Computed values

PET-MAD-S 1.6+D3(BJ) (machine-learned potential) gives ZnTe (F-43m) (-1.2% biaxial strain in the (001) plane) a V/N of 28 A^3/atom. In experiments on unstrained ZnTe (F-43m), the volume is 28.22 Å³/atom (diffraction). r2SCAN+D3(BJ) predicts that 2H-SnS2 (P-3m1) (-2% biaxial strain in the (0001) plane) has a hole conductivity effective mass (directional harmonic mean) of 0.556 m_0, a strain energy of 10.04 meV per atom and an average in-plane stress (σxx + σyy)/2 (tensile > 0) of -3.612 GPa. PBEsol gives barium indium tantalate (Fm-3m) an enthalpy of formation of -2.8 eV atom⁻¹. PET-OMAD-S (machine-learned potential) gives AsBMo2 (P-6m2) a second-order elastic constant C44 of 184.7 GPa, a Poisson's ratio (Voigt–Reuss–Hill average) of 0.241, a polycrystalline P-wave velocity of 6.855 km/s, an isotropic aggregate VS of 4.005 km/s and a Debye temperature from elastic constants of 558.5 K. PBEsol gives zinc-blende ZnS (F-43m) (+0.75% uniaxial strain along [111]) a cell length a of 5.359 Å, a density of 4.206 g/cm3, an average nearest-neighbour interatomic distance of 2.319 Å, a d_min(Zn–first shell) of 2.319 Å and a largest Zn–ligand distance in the first coordination shell of 2.324 Å. Experimentally, unstrained ZnS (sphalerite, F-43m) has a density of 4.088 g/cm³ (at STP). Experimentally, unstrained ZnS (β, F-43m) has a = 5.409 Å (300 K). HSE06 predicts that AsPdS (P213) (on the lattice of NiAsS) has a theoretical Eg of 0.0 eV. HSE06 gives Li2(OH)Cl (P4mm) a theoretical Eg of 7.0 eV. Boltzmann equation in PET-MAD, on a structure that the potential relaxed and DFT didn't predicts that Ca3In2P4 (Pnnm) (temperature: 300) has a coherence fraction κC/κL at 300 K (MLIP, BTE) of 10 %, a relative weight of the four-phonon channel in the scattering of phonons that carry heat, from MLIP-based Boltzmann transport at 300 K of 13 % and a phonon MFP at 50% of cumulative κL at 300 K from the Boltzmann transport equation with an MLIP of 19.8 nm. HSE06 predicts that shortite C3Ca2Na2O9 has a theoretical Eg of 6.7 eV. Experiment gives C3Ca2Na2O9 (Amm2) an optical gap of 6.05 eV (powder, UV cutoff edge in diffuse reflectance). MACE-MPA-0 (machine-learned potential) predicts that InP3Sc2 (P-6m2) has a second-order elastic constant C11 of 160.2 GPa, a second-order elastic constant C12 of 51.34 GPa, a second-order elastic constant C13 of 54.82 GPa, a second-order elastic constant C33 of 159.0 GPa and a second-order elastic constant C44 of -35.16 GPa. PBE predicts that Fe3MnSi2 (P-3m1) has a V/N of 11 A^3/atom. PBEsol predicts that PtRbSe2Tl4 (P4/mmm) has a density of 8.84 g/cm3 and a total density of states (TDOS) at EF of 0.37 per eV per atom. PBEsol gives Li2CaHfO4 (C2/m) an enthalpy of formation of -2.8 eV atom⁻¹. PBE predicts that barium manganese fluoride (Cmc21) has a density of 4.49 g/cm3, an E_hull (compound itself excluded from the hull) of 2 meV per atom and a cohesive energy per atom of 4.85 eV atom⁻¹. In experiments on it, the density is 4.59 g/cm³. PBEsol predicts that cubic zirconia has a lowest zone-center optical phonon frequency (negative if imaginary) of 246.6 cm-1. LDA predicts that Mo2Zr Laves phase (at 2.5 GPa) has a V/N of 17 A^3/atom. In the lab, Mo2Zr (Fd-3m) at ambient pressure shows a volume of 18.15 Å³/atom (diffraction). PBEsol predicts that the C3NbTa2(10-11) surface (P-62m) (7.5 Å film) has an average nearest-neighbour interatomic distance of 2.059 Å, a slab thickness d between the centres of the outermost atoms of 6.764 Å and a minimum interatomic distance of 1.982 Å. PBE+D3(BJ) gives a 2D sheet of Bi2BrI5 (Cm) (2 layers) an energy of cleavage of 0.2 J m⁻². BEEF-vdW predicts that EuBrF (P4/nmm) has a density of 5.97 g/cm3. r2SCAN gives Ga2Pt5Zr (I4/mmm) a net magnetization of 0.0 μ_B/atom. r2SCAN+rVV10 predicts that magnesium bromide (Ibam) (no spin) has a density of 3.22 g/cm3 and a cohesive energy per atom of 3.17 eV atom⁻¹. As measured, MgBr2 (P-3m1) has a density of 3.72 g/cm³ (given as specific gravity) and a cohesive energy of 3.12 eV per atom (heats of formation). r2SCAN gives alpha-Ti (P63/mmc) (+1.6% biaxial strain in the (0001) plane) a lowest zone-center optical phonon frequency (negative if imaginary) of 151.8 cm-1. PBE predicts that lead sulfate (Pmn21) has an enthalpy of formation of -1.5 eV atom⁻¹. Experimentally, PbSO4 (BaSO4 type, Pnma) has a formation enthalpy of -219.9 kcal/mol (298 K). PBEsol gives rutile GeO2 (P42/mnm) (at 1.5 GPa) a Debye temperature from elastic constants of 726.6 K. When GeO2 (rutile, P42/mnm) at ambient pressure is measured, the Debye temperature is 773.3 K (293 K, from elastic constants, Hill average of single-crystal elastic constants, ultrasonic pulse).